YNiB$_{2}$ (Amm2), at 4 GPa | DFT (PBEsol) | N(E) within ~0.2 eV of E$_{F}$ 0.677 states/eV per atom | average band velocity magnitude at E$_{F}$ 2.595 10⁵ m/s
AgTeF5 (Pnma) | r2SCAN+rVV10 shifted to the HSE06 gap | zero-frequency electronic refractive index 1.67 | ε$_{∞}$ 2.77 | refractive index at 589 nm 1.68 | long-wavelength Δn 0.055 | 589 nm birefringence 0.059 | Abbe value 50
LuB$_{12}$ (lutetium dodecaboride) (Fm-3m) | DFT (r2SCAN) | volume-normalized absorption cross section of a small nanosphere in water (400–700 nm) 10 μm²/μm³ | volume-normalized absorption cross section of a small nanosphere in water (700–1350 nm) 18 μm²/μm³
C2H10CeCl3O3 (P-1) | r2SCAN+rVV10 | rate of change of the band gap with pressure -10.8 meV/GPa | calculated change in band gap per unit volumetric strain 0.18 eV | calculated derivative of the smallest direct gap with respect to ln V 0.17 eV | log-log slope of magnetic moment versus volume 0.02 | bulk modulus of elasticity 16.4 GPa
CrF$_{2}$ (chromous fluoride) (P2$_{1}$/c) | r2SCAN-L | cell volume per atom 13.3 Å³ per atom; vs expt.: volume 12.96 Å³/atom (diffraction)
Ga$_{12}$TeS$_{11}$ (P31m) | HSE06+D3 | cell volume per atom 21.6 Å³ per atom
KCrS$_{2}$ (potassium chromium disulfide) (P-3m1) | HSEsol | maximum local spin moment 3.089 Bohr magnetons; vs expt.: KCrS2 (R-3m): ordered moment 3.04 μB (powder, for Cr, neutron diffraction)
Cr2MoF8 (C2/m) | r2SCAN+U | occupation n_3d per Cr atom 4.0 | band center ε_3d − E$_{F}$ of occupied Cr states -3.48 eV | occupation n_4d per Mo atom 3.8 | band center ε_4d − E$_{F}$ of occupied Mo states -4.23 eV | occupation n_2p per F atom 5.6 | band center ε_2p − E$_{F}$ of occupied F states -6.47 eV
Rb$_{3}$U$_{2}$PuS$_{6}$ (C2/m) | hybrid DFT (HSE06) | calculated electronic band gap 0.51 eV
ScCu$_{8}$Ga$_{3}$ (P3m1) | DFT (r2SCAN) | ħω_p (intraband, unscreened) 3.93 eV | smallest eigenvalue of the unscreened plasma frequency tensor 3.76 eV | lowest bulk plasmon energy 14.06 eV | Q$_{LSP}$ (−ε′/ε″) at 633 nm 0.72 | solar energy absorption of an opaque layer 28 % | luminous transmittance of a 10 nm thick film 18 %
Heusler Co$_{2}$VGa | DFT (r2SCAN) | average on-site IFC (Co) 157 N/m | average on-site IFC (V) 182 N/m | average on-site IFC (Ga) 182 N/m
NaInGa$_{2}$Cl$_{8}$ (P-3) | r2SCAN+rVV10 shifted to the HSE06 gap | zero-frequency electronic refractive index 1.79 | ε$_{∞}$ 3.20 | refractive index at 589 nm 1.83 | long-wavelength Δn 0.012 | 589 nm birefringence 0.014 | Abbe value 30
SnPbSi$_{2}$O$_{8}$ (P2/m) | DFT (r2SCAN) | minimum optical phonon frequency ω$_{min}$ at the Γ point (imaginary modes negative) 114.6 cm^-1
Tl$_{2}$InPaSe$_{4}$ (P2/m) | r2SCAN+rVV10 | occupation n_6d per Pa atom 2.6 | occupation n_5f per Pa atom 1.7 | band center ε_5f − E$_{F}$ of occupied Pa states -1.47 eV | occupation n_4p per Se atom 4.4 | band center ε_4p − E$_{F}$ of occupied Se states -3.24 eV
hexagonal BN (0001) with a rhombohedral BaTiF$_{6}$ (11-20) overlayer | r2SCAN+rVV10 with HSE06 band edges | valence band offset of BaTiF$_{6}$ with respect to BN -3.89 eV | conduction band offset of BaTiF$_{6}$ with respect to BN -2.77 eV
Na2SrUTe4 (I-4m2) | r2SCAN+rVV10 | U-site μ$_{spin}$ magnitude (incl. SOC) 2.08 Bohr magnetons
Sr2IrTaO6 (C2/m) | DFT (r2SCAN) | Bader volume averaged over Sr sites 15.8 Å3 | Bader volume averaged over Ir sites 12.8 Å3 | Bader volume averaged over Ta sites 8.8 Å3 | Bader volume averaged over O sites 12.2 Å3
Mg2ZrTiN4 (P2/m) | DFT (r2SCAN) (remark: has imaginary modes) | ε$_{∞}$ 8.94 | real part of the refractive index 2.99 | double refraction 0.605 | reflectance in the transparent region below the gap 0.249 | electronic dipole polarizability 14.8 Å³ per formula unit | highest LO frequency of the IR-active modes 693 cm^-1
Pt2PdSn (P4/mmm) | MACE-MPA-0 (machine-learned potential) | Debye temperature derived from elastic moduli 246.8 K
Sc$_{2}$PtS (Cmcm) | DFT (r2SCAN) | main component V$_{zz}$ of the EFG tensor at S 1.61 ×10²¹ V/m² | η$_{Q}$(S) 0.70 | absolute value of the nuclear quadrupole coupling constant of sulfur 2.71 MHz | position of the highest-frequency peak in the sulfur NQR spectrum 1.46 MHz
YLaIrZn (F-43m) | MACE-MPA-0 (machine-learned potential) | E$_{form}$ -0.53 eV atom⁻¹
NiBe$_{8}$Si$_{7}$As$_{12}$P$_{4}$ (P1) | hybrid DFT (HSE06) | calculated electronic band gap 0.00 eV
Rb$_{2}$SrPuBr$_{6}$ (P2$_{1}$/c) | r2SCAN+U | main component V$_{zz}$ of the EFG tensor at Rb -1.56 ×10²¹ V/m² | η$_{Q}$(Rb) 0.59 | absolute value of the nuclear quadrupole coupling constant of rubidium 5.03 MHz | position of the highest-frequency peak in the rubidium NQR spectrum 2.66 MHz | main component V$_{zz}$ of the EFG tensor at Sr 0.60 ×10²¹ V/m² | η$_{Q}$(Sr) 0.88
Al$_{3}$PAs$_{2}$ (I-4m2) | PET-OMat-S (machine-learned potential) | E$_{form}$ -0.52 eV atom⁻¹
BaCuS$_{3}$ (P2$_{1}$) | r2SCAN+rVV10 | absolute value of the nuclear quadrupole coupling constant of copper 24.4 MHz | position of the highest-frequency peak in the copper NQR spectrum 12.2 MHz
Hf$_{2}$FeNiBi$_{2}$ (I-42d), at 300 K | DFT (r2SCAN) | lattice thermal conductivity 16 W/(m K) | κ$_{L}$ (isotopically pure) 16 W/(m K) | phonon thermal conductivity for a grain size of 100 nm 9.5 W/(m K) | lattice thermal diffusivity 7.9 mm²/s | C$_{V}$ per unit volume 2.01 MJ/(m³ K) | heat-capacity-weighted phonon–phonon linewidth in per cent of frequency 0.69
Sr$_{2}$CoIr (R3m) | r2SCAN+rVV10 | electronic density of states N(E$_{F}$) with SO coupling 0.63 per eV per atom
Li$_{7}$Nb$_{8}$O$_{24}$ (P1) | DFT (r2SCAN) | electron m* at 2° relative to the a axis 33 m0
K$_{3}$BiS$_{3}$ (P2$_{1}$3) | r2SCAN+rVV10 | distance to the convex hull 0.0 meV atom⁻¹ | cohesive energy per atom 3.23 eV atom⁻¹ | mass density 3.42 g/cm³ | formation energy with SOC -1.117 eV atom⁻¹
Ca$_{8}$P$_{5}$Br (I-4) | DFT (r2SCAN) | electron density-of-states effective mass 5.2 m0 | electron effective density of states (Nc) at 300 K 3e+20 per cm³ | gap to the next-higher conduction band 0.01 eV | m$_{h}$ 0.79 m0 | hole density-of-states effective mass 1.2 m0 | effective DOS N$_{v}$ (T = 300 K) 3.5e+19 per cm³
NaCa$_{3}$Si$_{2}$N$_{5}$ (C2/c) | DFT (r2SCAN) | ε$_{elec}$ from r2SCAN 4.61
La2YCoBi (P4/mmm) | r2SCAN+rVV10 | density of states at the Fermi energy 0.77 per eV per atom